Calculated properties

DFT-r2SCAN run on CaTmNiGe3 (P6/mmm), no spin finished: V/N = 19.9 A^3/atom
DFT-r2SCAN run on BaPb2P2 (P-3m1) finished: V/N = 31.6 A^3/atom
r2SCAN+rVV10 run on CaSnP2S6 (P2_1) finished: V/N = 22.2 A^3/atom
GFN1-xTB (tight binding) run on 2H-SiC (P63mc), at 6 GPa finished: V/N = 11.0 A^3/atom; vs expt.: SiC (P63mc) at ambient pressure: volume 10.34 Å³/atom (diffraction)
rev-vdW-DF2 run on CdZnOF2 (Cc) finished: V/N = 13.5 A^3/atom
rev-vdW-DF2 run on Pd2SBr2 (I41/amd) finished: V/N = 29.1 A^3/atom
DFT-PBEsol run on L12 Pt3Zn (Pm-3m) finished: V/N = 14.5 A^3/atom; vs expt.: volume 14.75 Å³/atom (diffraction)
DFT-r2SCAN run on TiNbWAl5 (P4/mmm) finished: V/N = 15.8 A^3/atom
DFT-r2SCAN run on boron oxide (C2) finished: V/N = 20.8 A^3/atom; vs expt.: B2O3 (P3121): volume 9.05 Å³/atom (diffraction)
DFT-r2SCAN run on Li2La3O6 (Fmmm) finished: V/N = 12.9 A^3/atom
r2SCAN+rVV10 run on PoSe2 (P-3m1) finished: V/N = 29.2 A^3/atom
DFT-r2SCAN run on V7Os5Be4 (P2) finished: V/N = 12.2 A^3/atom